Computed values

With MACE-MPA-0 (machine-learned potential), we obtain for dialuminum tritelluride (Imm2, orthorhombic) a volume of 33 Å3/atom.
Calculations on HoBr3 (C2/m) with r²SCAN+rVV10 yield a volume of 34 Å3/atom.
With vdW-DF-cx, we obtain for Ir2PtNi intermetallic (I-4m2, tetragonal) a volume of 14 Å3/atom.
Calculations on manganese disulphide (Pnnm, orthorhombic) with r²SCAN yield a volume of 17 Å3/atom. Measurements on MnS2 (Pa-3) find a volume of 18.76 Å³/atom (diffraction).